Computed values

Compound & Space group & Method & Remark & Result & lab value \\
\hline
orthorhombic NaPtAs & Pnma & r²SCAN & - & mass density 8.84 g cm⁻³; cohesive energy 3.75 eV atom⁻¹; density of states at the Fermi energy 0.38 per eV per atom & - \\
NaZnVO4 & I-4 & r²SCAN & - & mass density 3.17 g cm⁻³; energy relative to competing phases 19 meV atom⁻¹; cohesive energy 4.89 eV atom⁻¹ & - \\
NaOH & Amm2 & r²SCAN+rVV10 & - & shear modulus μ 20 GPa; elastic modulus (E) 53 GPa & - \\
Sr2HgMoO6 & C2/m & r²SCAN & - & mass density 6.70 g cm⁻³; energy relative to competing phases 135 meV atom⁻¹; cohesive energy 4.94 eV atom⁻¹ & - \\
BaMg2MnH8 & P-3m1 & r²SCAN & - & mean atomic volume 10.6 A^3/atom & - \\
α-stannous oxide & P4/nmm & PBE+D3(BJ) & - & mean atomic volume 17.5 A^3/atom & volume 17.48 Å³/atom (diffraction) \\
tetragonal dimanganese boride & I4/mcm & r²SCAN & doubtful: it includes the strain energy of another functional's geometry & ΔE$_f$ -0.13 eV atom⁻¹ & formation enthalpy -91.6 kJ/mol (tetragonal, 298 K) \\
cubic SnReF$_6$ & Fm$\bar{3}$m & r²SCAN & - & mass density 4.26 g cm⁻³; energy relative to competing phases 24 meV atom⁻¹; cohesive energy 4.31 eV atom⁻¹ & - \\